Compound	Space group	Case	Functional	Remark	Result	measured
NaCaRuCl6	P-31c	-	r2SCAN+rVV10	-	electron DOS mass mde 12 m0; 300 K effective density of conduction-band states NC 1.1e+21 cm^-3; E(next same-spin CB) − E(lowest CB) 0.00 eV; hole mass 14 m0; hole DOS mass mdh 12 m0; Nv at 300 K 1e+21 cm^-3	-
ordered Mo0.5W0.5SiC2	P3m1	-	PET-OMAD-S (machine-learned potential)	-	arithmetic mean of the Voigt and Reuss shear moduli 86.44 GPa; E_VRH 230.1 GPa; c11 341.9 GPa; c12 150.9 GPa; c13 151.5 GPa; c33 469.8 GPa	-
RhSbTe	P213	-	r2SCAN meta-GGA	-	mass per unit volume 8.73 g/cm³; energy relative to the most stable decomposition products -59 meV atom⁻¹; atomization energy per atom 3.97 eV/atom	RhSbTe (pyrite type): density = 8.96 g/cm³ (298 K, X-ray density)
TiW	P4_2/mmc	-	GGA-PBEsol	-	volume 15.7 Å³ per atom	-
Cu2CdSnTe2S2	Fmm2	Te vacancy, in the growth that favours it most	r2SCAN+rVV10 with HSE06 band edges	further charges may be stable	energy of defect formation with the Fermi level at the gap centre 0.66 eV	-
Nb2RhTa	P4/mmm	-	PET-OMat-S (machine-learned potential)	-	min. optical phonon freq. at Γ (imag. as negative) 107.8 1/cm	-
AsBa2BrSe3	Pnma	selenium-site vacancy (V_Se), 8d site (0.21, 0.0, 0.42)	r2SCAN+rVV10 with HSE06 band edges	further charges may be stable	photoluminescence linewidth at 300 K for recombination of a conduction-band electron with the defect in charge state +1 0.39 eV	-
IrPd3V2	Pmm2	-	r2SCAN meta-GGA	-	N_3d(EF) of V in states/(eV·V atom) 1.23; N_5d(EF) of Ir in states/(eV·Ir atom) 0.41; N_4d(EF) of Pd in states/(eV·Pd atom) 0.30	-
Mo2O9Ra3	R-3c	temperature: 900, bands: hse06, carriers: electrons, doping: 19	r2SCAN's bands fitted to HSE06's (without spin-orbit coupling)	-	HSE06 energy gap Eg of the underlying band structure 4.20 eV	-
BaHgSbH	P4/nmm	-	GGA-PBEsol	-	D(E) averaged from about 0.2 eV below to about 0.2 eV above EF 0.184 states/eV per atom; arithmetic mean of the Voigt and Reuss shear moduli 22.07 GPa; E_VRH 56.13 GPa; c11 79.42 GPa; c12 24.94 GPa; c13 28.90 GPa	-
Fe4ScTi	F-43m	-	r2SCAN meta-GGA	-	shear modulus 82.1 GPa; Young's modulus E 204 GPa; Poisson's coefficient ν 0.24; mass per unit volume 6.27 g/cm³; bulk modulus under hydrostatic loading 133 GPa; elastic anisotropy (universal index) 0.12	-
HPaRh3	Pm-3m	-	r2SCAN meta-GGA	-	NN Rh–H separation 2.04 Å; NN Pa–Rh separation 2.88 Å	-
Na2ZnHfSeS3	Cm	-	B1WC	-	calculated band gap 2.72 eV	-
bismuth monotelluride	P6_3/mmc	-	RPA@r2SCAN	-	enthalpy of formation 0.01 eV/atom	BiTe (P-3m1): formation enthalpy = -34 kJ/mol (298 K, EMF of concentration cells)
gallium antimonide	-	zinc-gallium pair (Zn_Ga–Ga_Sb)	r2SCAN meta-GGA	-	trap level Et − Ev (2−/1−) 0.44 eV	-
CuClF10	P21/c	-	r2SCAN+rVV10	-	enthalpy of formation -0.84 eV/atom	-
orthorhombic LaYO3(100) on a tetragonal Ba2ZrO4(001) substrate	-	-	r2SCAN+rVV10	-	work of separation W_sep 0.874 J/m²; minimum atom–atom distance between film and substrate 2.52 Å; interface dipole potential step ΔV 1.59 eV	-
Cl5Cs2IrO	Cmcm	-	r2SCAN+rVV10	without LO-TO splitting	maximum zone-center phonon frequency (no LO-TO splitting) 819 1/cm	-
AgNaSe3Te	P2_1/m	-	r2SCAN+rVV10	-	average atomic basin volume of sodium from Bader analysis 9.4 Å3; average atomic basin volume of silver from Bader analysis 22.0 Å3; average atomic basin volume of tellurium from Bader analysis 22.7 Å3; average atomic basin volume of selenium from Bader analysis 34.0 Å3	-
Hf3ScV8	Cm	-	r2SCAN meta-GGA	-	N_3d(EF) of Sc in states/(eV·Sc atom) 1.09; N_5d(EF) of Hf in states/(eV·Hf atom) 1.07; N_3d(EF) of V in states/(eV·V atom) 0.95	-
AsSeSi	C2/m	-	r2SCAN+rVV10	-	bulk modulus B0 25 GPa	-
Ga4GeSb2Te	I-42m	germanium antisite on the antimony site (Ge_Sb), at the defect's most favorable μ limit	r2SCAN+rVV10 with HSE06 band edges	-	energy of defect formation with the Fermi level at the gap centre -0.09 eV	-
C7Nb2STa8	C2/m	middle dopant pair	r2SCAN meta-GGA	-	D(E) averaged from about 0.4 eV below to about 0.4 eV above EF 0.347 states/eV per atom; pair binding energy (negative = bound) 0.122 eV	-
PtSc	Pnma	-	r2SCAN meta-GGA	-	shear modulus 39.1 GPa; Young's modulus E 107 GPa; Poisson's coefficient ν 0.36; mass per unit volume 10.8 g/cm³; bulk modulus under hydrostatic loading 125 GPa; elastic anisotropy (universal index) 0.56	-
GaMn2N	C2/m	-	r2SCAN meta-GGA	-	electron occupation of the 2p subshell per nitrogen atom 4.3; EF-referenced center of mass of the occupied N 2p partial DOS -5.86 eV	-
ordered In0.25Al0.75BO3	R32	-	r2SCAN meta-GGA	-	avg. on-site spring constant k of In 182 N/m; avg. on-site spring constant k of Al 327 N/m; avg. on-site spring constant k of B 645 N/m; avg. on-site spring constant k of O 385 N/m	-
Ba2SrWO6	C2/m	La on Sr's site	r2SCAN with HSE06 band edges	further charges may be stable	ZPL position for hole capture by a center of charge 0 3.93 eV; relaxation energy E_rel (hole capture, initial charge 0) 0.85 eV; mean phonon energy ħω for hole capture at q = 0 79 meV; lower bound on the Huang–Rhys factor S for hole capture in charge state 0 10.8; classical barrier ΔEb for non-radiative hole capture in the 0 charge state 2.78 eV; luminescence peak if a centre of charge 0 captures a hole radiatively 3.08 eV	-
CoFe2Hf3	P4/mmm	-	r2SCAN meta-GGA	-	electric field gradient Vzz at Fe 0.61 ×10²¹ V/m²; ηQ(Fe) 0.30; electric field gradient Vzz at Co 1.15 ×10²¹ V/m²; ηQ(Co) 0.28; magnitude of e²qQ/h at the Co site 11.7 MHz; highest pure quadrupole resonance frequency of cobalt 2.49 MHz	-
Ag3Zr	Pmmn	-	r2SCAN meta-GGA	-	imaginary part of the interband dielectric function at 3 eV 8.7; imaginary part of the interband dielectric function at 5 eV 8.7	-
Ba2MgO6Rh	Fm-3m	-	r2SCAN meta-GGA	-	energy above the convex hull 0.0 meV atom⁻¹; atomization energy per atom 5.02 eV/atom; mass per unit volume 6.31 g/cm³	-
amorphous Sc0.9Si0.1O1.55 on 4H-SiC	-	-	r2SCAN with hybrid band edges	a learned potential made the glass; this method failed a lab check: barrier for electrons	conduction-band offset ΔEc (Sc0.9Si0.1O1.55 relative to 4H-SiC) 0.969 eV	-
Bi3InSn2Se8	C2/m	In on Bi's site, site 2a at 0 0 0, in the growth that favours it most	r2SCAN+rVV10 with HSE06 band edges	further charges may be stable	energy of defect formation with the Fermi level at the gap centre 0.07 eV	-